Computed values

When tetragonal tin(II) tungstate [I4_1/a, no. 88] is calculated with HSE06, the theoretical minimum direct band gap is 3.23 eV. In experiments on SnWO4 (β, cubic, P213), the band gap is 2.6 eV.
We ran PBEsol on HSE06 bands+SOC on rock-salt CaS [Fm-3m] (+1% uniaxial strain along [001]) and found that its 300 K electron mobility averaged over x, y and z is 78.02 cm2/V·s, its μe along the stress axis at 300 K is 79.69 cm2/V·s and its mean electron mobility transverse to the applied stress at 300 K is 77.18 cm2/V·s.
When AlB2-type scandium diboride is calculated with PBEsol, the DOS within ~0.2 eV of EF is 0.306 states/eV per atom, the Fermi velocity averaged over the Fermi surface is 6.093 10⁵ m/s, the ħω_p (directional average) is 5.667 eV, the intraband plasma frequency ωp (E ∥ ab) is 5.794 eV, the ωp ∥ c is 5.403 eV and the mean ρ0 × λ over crystal directions is 9.663 10⁻¹⁶ Ω m².
We ran r²SCAN on hexagonal lutetium monotelluride [P-6m2, no. 187] and found that its V/N is 27.6 Å³ per atom. Measurements on LuTe (Fm-3m) find a volume of 26.48 Å³/atom (diffraction).
We ran HSE06 on cubic LiCuS [F-43m, no. 216] and found that its theoretical minimum direct band gap is 2.31 eV.
When LuFeGa5 [P4/mmm] (no spin) is calculated with r²SCAN, the ΔHf is -0.32 eV atom⁻¹.
We ran r²SCAN on TaTiAl2 [P4/mmm] (1 + 1 superlattice) and found that its K0 is 143 GPa.
We ran PBEsol on zinc-blende cadmium(II) selenide and found that its density is 5.628 g/cm3, its mean nearest-neighbour distance is 2.637 angstrom, its unit-cell edge length a is 6.090 angstrom and its average Cd-site bond length (4 nearest neighbors) is 2.637 angstrom. Experimentally, CdSe (F-43m) has a density of 5.74 g/cm³ (zincblende, 300 K) and a = 6.06 Å (zincblende, 300 K).
We ran PBE on tetragonal TaOs [P4/mmm, no. 123] and found that its ΔHf is -0.25 eV atom⁻¹.
We ran an optimally tuned hybrid (PBE-based) on tetragonal KMgBi [P4/nmm, no. 129] and found that its tuned fraction of short-range exact exchange is 35.2 % and its spread Ω of the Wannier function used in the optimal tuning is 3.83 Å².
We ran PBE on cubic CsK3F4 [Pm-3m, no. 221] (remark: doubtful) and found that its hole effective mass (harmonic mean over directions) is 1.498 m0.
We ran rev-vdW-DF2 on hexagonal graphite (carbon) (biaxial ε∥ = +1.5%, (0001) plane) and found that its out-of-plane strain ε⊥ for the (0001) orientation is 0.293 %.